Computed values

BaSnF6 (R-3), Nd on Ba's site, in the growth that favours it most
functional: r2SCAN with HSE06 band edges
midgap formation energy: -0.31 eV

C4H7NO6P2S2 (P-1)
functional: r2SCAN with spin–orbit coupling
VB spin splitting: 0.00 meV
VB spin-splitting coefficient α: 0.00 eV Å
magnitude of the conduction-band spin splitting: 0.00 meV
spin-splitting strength α in the conduction band: 0.00 eV Å

Rb3KVCl6 (R-3c)
functional: r2SCAN+U+rVV10
dNN(V–Cl): 2.53 Å
dNN(K–Cl): 3.04 Å
dNN(Rb–Cl): 3.27 Å

Mg2Co3Sn (P63/mmc)
functional: r2SCAN meta-GGA
magnitude of ms(Co) with SOC: 1.70 μ_B
total spin mag. moment incl. SO coupling: 4.53 μB per formula unit

tellurium dioxide (TeO2) (Ima2), (0 1 0) facet, outermost layer O, subsurface TeO2
functional: r2SCAN meta-GGA
outward relaxation of surface O atoms relative to the slab center: 0.34 Å

Hf2ON2 (P1), Hf vacancy, site 1a at 0.3 0.04 0.75
functional: r2SCAN with HSE06 band edges
remark: further charges may be stable
zero-phonon line for electron capture in charge state +2: 1.75 eV
lattice reorganization energy λ (e⁻ capture, initial q = +2): 0.99 eV
average phonon energy ⟨ħω⟩ for electron trapping at a defect of charge +2: 78 meV
HR factor S, lower limit (e⁻ capture, charge state +2): 12.6
classical energy barrier to non-radiative electron capture by the defect in charge state +2: 0.14 eV
peak photon energy emitted if electron capture by the +2 charge state is radiative: 0.76 eV

La4Rh7Bi6 (Im-3m)
functional: r2SCAN meta-GGA
intrinsic resistivity at 300 K: 110.0 uOhm cm

VS2 (C2/m)
functional: r2SCAN with spin–orbit coupling
orbital moment μL of V for b-axis magnetisation: -0.018 μ_B
mL(V) with the spin axis along [0.01 0 1]: -0.018 μ_B

KCrF4 (Cmcm)
functional: r2SCAN+U shifted to the HSE06 gap
absorption threshold for vertical transitions at α = 1 μm⁻¹: 6.84 eV
computed optical absorption onset relative to Eg: 1.86 eV
absorption threshold for vertical transitions at α = 10 μm⁻¹: 6.89 eV
α_dir(589 nm): 0.00 per μm
ideal solar cell efficiency for a 0.5 μm thick absorber with direct absorption only: 0.0 %

V4Ni5 (I4/mmm)
functional: r2SCAN meta-GGA
Ni–Ni nearest-neighbor distance: 2.48 Å
dNN(V–Ni): 2.48 Å

YPS (Pnma), for T = 300 K
functional: r2SCAN meta-GGA
wavenumber below which vibrational modes carry 50% of the heat current: 83 1/cm
wavenumber below which vibrational modes carry 90% of the heat current: 180 1/cm

K3NpV2S6 (C2/m)
functional: r2SCAN meta-GGA
N_6d(EF) of Np in states/(eV·Np atom): 0.068
N_5f(EF) of Np in states/(eV·Np atom): 0.57
N_3d(EF) of V in states/(eV·V atom): 2.72
N_3p(EF) of S in states/(eV·S atom): 0.10

alpha-SnS (Pnma), at 4 GPa
functional: DFT (PBEsol)
min. optical phonon freq. at Γ (imag. as negative): 35.98 1/cm
mean phonon thermal conductivity κph at a temperature of 300 K: 2.988 W m⁻¹ K⁻¹
κl,avg (300 K, no isotope scattering): 3.045 W m⁻¹ K⁻¹
measured: SnS (Pnma) at ambient pressure: thermal conductivity = 2.42 W/(m K) (single crystal, 300 K, light flash and DSC)

YTa6C3S6(0 0 1) slab (C2/m), outermost layer half a plane of Y, subsurface 3 S
functional: r2SCAN meta-GGA
outward relaxation of surface Y atoms relative to the slab center: -0.29 Å

SrZnGa2Ge (Imm2)
functional: r2SCAN meta-GGA
imaginary dielectric function ε2 (interband only) at 0.5 eV: 56
imaginary dielectric function ε2 (interband only) at 0.75 eV: 23
imaginary dielectric function ε2 (interband only) at 1 eV: 18
imaginary dielectric function ε2 (interband only) at 1.25 eV: 15
imaginary dielectric function ε2 (interband only) at 1.5 eV: 21
imaginary dielectric function ε2 (interband only) at 2 eV: 25

LiYPaSe4 (Imma)
functional: r2SCAN+rVV10
magnetic moment per atom: 0.00 μB per atom